Calculated properties

Compound, Space group, Functional, HSE06 bulk modulus [GPa], Modulus of rigidity from HSE06 [GPa], HSE06 Young's modulus [GPa], experiment
monoclinic iron sesquioxide, "C2/m, No. 12", HSE06+D3, 92, 39, 103, "Fe2O3 (R-3c): Young's modulus = 228 GPa (298 K); Fe2O3 (corundum type, R-3c): bulk modulus = 219 GPa (single crystal, 300 K, single-crystal X-ray diffraction); Fe2O3 (α-alumina structure, R-3c): shear modulus = 88.2 GPa (single crystal, 300 K, dislocation shear modulus from single-crystal stiffnesses, not isotropic average)"
orthorhombic Ba2CuMoO6, "Cmc21, No. 36", HSE06, 93, 51, 129, -